Measured properties

Q: What unit cell volume has been measured for Pb (Fm-3m, 4 atoms per cell, 293 K)?
A: 121.2 Å³, or 30.30 Å³ per atom.

Task: give the experimental result for Zr2SC (211 MAX phase, hexagonal, P63/mmc, Z = 2, ceramic, XRD Rietveld refinement).
Answer: unit cell volume 122.4 Å³, or 15.30 Å³ per atom

Q: What unit cell volume has been measured for Co2MnSn (L2_1 Heusler, Fm-3m, 16 atoms per cell, bulk)?
A: 216 Å³, or 13.50 Å³ per atom.

Q: What unit cell volume has been measured for YC (NaCl type, Fm-3m, 8 atoms per cell)?
A: 133.4 Å³, or 16.68 Å³ per atom.

Task: give the experimental result for CsHgCl3 (E2_1 (perovskite type), Pm-3m, 5 atoms per cell, listed as cubic, diffraction).
Answer: unit cell volume 161.9 Å³, or 32.38 Å³ per atom

Q: What unit cell volume has been measured for HgCl (I4/mmm, 8 atoms per cell, diffraction)?
A: 218.8 Å³, or 27.35 Å³ per atom.

Q: What unit cell volume has been measured for YMnO3 (hexagonal, P63cm, Z = 6, single crystal, 298 K, after strong-gravity treatment at 400 C, single-crystal X-ray diffraction)?
A: 373 Å³, or 12.43 Å³ per atom.

Q: What unit cell volume has been measured for La2BiN (P4/nmm, Z = 2)?
A: 219.1 Å³, or 27.38 Å³ per atom.